Computed values

compound; symmetry; case; measured; theory; result
Rb₂BaS₂; P3̄m1; -; -; r²SCAN; "density 3.48 g/cm³; energy above competing phases 82 meV/atom; cohesive energy 3.50 eV/atom"
ordered Al₀.₅In₀.₂₅Ga₀.₂₅Te₀.₂₅Se₀.₇₅; Cm; 2D form, layer count 2; -; MACE-MPA-0+D3(BJ) (machine-learned potential); cleavage energy 0.3 J/m2
Mn₂CoGe₂; Amm2; -; -; r²SCAN; volume 14 Å³/atom
wurtzite AlN; -; -; volume 10.43 Å³/atom (diffraction); rSCAN; volume 10 Å³/atom
Mg2Al2Se5; P-3m1; -; -; HSE06; net magnetic moment 0.0 μB/atom
CrBr₂; I4₁/a; -; CrBr2 (monoclinic, C2/m): density 4.36 g/cm³; r²SCAN+U+rVV10; "density 4.36 g/cm³; energy above competing phases 14 meV/atom"
L12 ScAl₃; -; -; -; PBE; "density of states within about 0.2 eV of the Fermi level 0.335 states/eV per atom; mean Fermi velocity 7.094 10⁵ m/s"
AlBN₂; P4̄m2; -; -; PBEsol on HSE06 bands with spin–orbit coupling; "electron mobility at 300 K (mean over directions) 446.3 cm²/(V s); electron mobility at 300 K (in the basal plane) 449.9 cm²/(V s); electron mobility at 300 K (along c) 439.1 cm²/(V s)"
BaZr₂F₁₀; C2/m; -; -; PBE0; formation energy -4.0 eV/atom
Heusler Co₂TiSi; -; treated as non-magnetic; -; r²SCAN; "density 7.04 g/cm³; cohesive energy 5.22 eV/atom; states at Fermi level 1.32 per eV per atom"
PbSnO₂; P2₁/m; 2D form, 1 layer thick; -; rev-vdW-DF2; surface electron affinity 2.4 eV
K₃PtAuC₄; P6₃mc; -; -; r²SCAN; volume 26 Å³/atom